r²SCAN gives BaP<sub>8</sub> (space group P-1, no. 2) a static dielectric constant of 12.4.

r²SCAN gives Mn<sub>3</sub>Ga<sub>2</sub>Al (space group Cmmm, no. 65) an elastic modulus c<sub>11</sub> of 187 GPa, an elastic modulus c<sub>12</sub> of 54.4 GPa, an elastic modulus c<sub>13</sub> of 71.9 GPa, an elastic modulus c<sub>22</sub> of 187 GPa, an elastic modulus c<sub>23</sub> of 71.2 GPa and an elastic modulus c<sub>33</sub> of 138 GPa.

Measurements on Cr (Im-3m) find an ordered moment of 0.59 μB (bcc, spin-density-wave antiferromagnet, for Cr). revPBE predicts that chromium metal (Cr) (space group Im-3m, no. 229) has a spin moment of chromium of 1.31 Bohr magnetons.

BEEF-vdW gives HfZrSe<sub>2</sub>Te<sub>2</sub> (space group P3m1, no. 156) (1 + 1 superlattice) a formation energy from the elements of -1.08 eV per atom.

r2SCAN+rVV10 with HSE06 band edges predicts that Os(0001)/rock salt-structured LiCl(110) has an n-SBH of 3.94 eV.

r2SCAN+rVV10 gives Ga<sub>3</sub>Se (space group R-3m, no. 166) a total magnetic moment per atom of 0.00 μB/atom.

LDA predicts that PdCuIn<sub>2</sub> (space group P-6m2, no. 187) has a DOS within ~0.2 eV of E<sub>F</sub> of 0.454 states/eV per atom.

r2SCAN with HSE06 band edges gives Ga<sub>Ca</sub> in CaGaO(BO<sub>3</sub>) (space group Ccc2, no. 37) a zero-phonon transition energy for hole capture by the q = -1 defect of 3.85 eV, a relaxation energy E<sub>rel</sub> (hole capture, initial charge -1) of 1.57 eV, an average phonon energy ⟨ħω⟩ for hole trapping at a defect of charge -1 of 52 meV, a classical energy barrier for hole capture by multiphonon emission at charge -1 of 0.83 eV, a luminescence band maximum for radiative capture of a hole by the defect with charge -1 of 2.28 eV and a photoluminescence linewidth at room temperature for recombination of a valence-band hole with the defect in charge state -1 of 0.77 eV.

r²SCAN gives Sr<sub>2</sub>Au<sub>4</sub>In<sub>3</sub>Al (space group P-4m2, no. 115) an absorptive part of the interband relative permittivity at 3 eV of 5.6 and an absorptive part of the interband relative permittivity at 5 eV of 5.1.

r²SCAN predicts that potassium nickel(IV) periodate (KNiIO<sub>6</sub>) (space group P312, no. 149) (at 600 K) has a median free path of the heat carriers of 11 nm, a median group velocity of heat-carrying phonons of 3.0 km/s and a median lifetime of heat-carrying phonons of 3.7 ps.

r²SCAN predicts that Sb in place of Ge or Si at the interface of Ge on Si(110) (1.59×10¹⁴ per cm²) has an interfacial segregation energy (Si bulk reference) of 0.03 eV, an interfacial segregation energy (Ge bulk reference) of 0.01 eV and a partitioning energy (bulk Ge minus bulk Si) of 0.02 eV.

MACE-MPA-0 (machine-learned potential) predicts that CoPtGeSi (space group Pmc2<sub>1</sub>, no. 26) (remark: without LO-TO splitting) has a top zone-centre optical mode of 362 cm⁻¹.

r2SCAN+rVV10 with HSE06 band edges gives the CaF<sub>2</sub>(111) [Fm-3m]/BaTiO<sub>3</sub>(100) [P4mm] heterojunction a band offset VBM(CaF<sub>2</sub>) − VBM(BaTiO<sub>3</sub>) of -2.77 eV and a band offset CBM(CaF<sub>2</sub>) − CBM(BaTiO<sub>3</sub>) of 3.44 eV.

r²SCAN gives Li<sub>2</sub>WSiN<sub>4</sub> (space group I-4, no. 82) a main component V<sub>zz</sub> of the EFG tensor at W of -11.7 ×10²¹ V/m², a quadrupole asymmetry parameter for tungsten of 0.00, a main component V<sub>zz</sub> of the EFG tensor at Si of -0.43 ×10²¹ V/m², a quadrupole asymmetry parameter for silicon of 0.00, a main component V<sub>zz</sub> of the EFG tensor at N of 1.34 ×10²¹ V/m² and a quadrupole asymmetry parameter for nitrogen of 0.41.

r2SCAN+rVV10 gives LuMg(100) [Pm-3m] deposited on SiO<sub>2</sub>(001) [P4<sub>1</sub>2<sub>1</sub>2] a shortest interatomic distance across the interface of 2.02 Å.

r²SCAN gives infinite-layer LaNiO<sub>2</sub> a shear modulus of elasticity of 73 GPa and an E of 190 GPa.

HSE06 with spin–orbit coupling predicts that BeSiAsP (space group I212121) has a Seebeck coefficient S<sub>a</sub> of the undoped material at 900 K of 77 μV/K, a Seebeck coefficient S<sub>b</sub> of the undoped material at 900 K of 147 μV/K and a c-axis Seebeck coefficient α<sub>c</sub> (undoped, T = 900 K) of -202 μV/K.

PBEsol+DMFT at 300 K with a fixed double counting predicts that TiTa<sub>4</sub>Se<sub>2</sub>S<sub>6</sub> (space group P6<sub>3</sub>/mmc, no. 194) (double counting: fixed, bands: pbesol, kelvin: 300) has a magnetic-ion contribution to the states at the poorer edge of the DMFT gap (0 if there is no gap or a wide band sets it) of 0.00 %.

r²SCAN gives HfPdAgIn (space group F-43m) a 400–700 nm absorption cross section per volume of a sphere in water in the small-particle limit of 16 μm²/μm³ and a 700–1350 nm absorption cross section per volume of a sphere in water in the small-particle limit of 5.2 μm²/μm³.

r²SCAN predicts that Sc<sub>3</sub>MgPd<sub>2</sub> (space group P4/mmm, no. 123) has an elastic modulus c<sub>11</sub> of 140 GPa, an elastic modulus c<sub>12</sub> of 74.3 GPa, an elastic modulus c<sub>13</sub> of 58.6 GPa, an elastic modulus c<sub>33</sub> of 85.2 GPa, an elastic modulus c<sub>44</sub> of 44.6 GPa and an elastic modulus c<sub>66</sub> of 42.4 GPa.

r2SCAN+rVV10 gives K<sub>3</sub>NbSe<sub>4</sub> (space group Pnma, no. 62) an electron mass parallel to the a-axis of 1.7 mₑ, a m<sub>e</sub>* along c of 2.4 mₑ and an electron m* (∥ b) of 3.4 mₑ.

PBEsol+DMFT at 600 K with a fixed double counting predicts that NbMnP (space group Pnma) (double counting: fixed, bands: pbesol, kelvin: 600) has a magnetic-ion contribution to the states at the poorer edge of the DMFT gap (0 if there is no gap or a wide band sets it) of 0.00 %.

r²SCAN gives a (001) film of BaMg2Au (about 13 Å thick (on the ordered crystal's own axes), with In for the outermost Mg) a DOS within ~0.2 eV of E<sub>F</sub> of 0.690 states/eV per atom.

r2SCAN+rVV10 gives GdScSb (space group P4/nmm, no. 129) a Sb 5s orbital occupancy per atom of 1.5, a Sb 5s-band center vs. E<sub>F</sub> (occupied states) of -9.99 eV, a Sb 5p orbital occupancy per atom of 3.8 and a Sb 5p-band center vs. E<sub>F</sub> (occupied states) of -3.25 eV.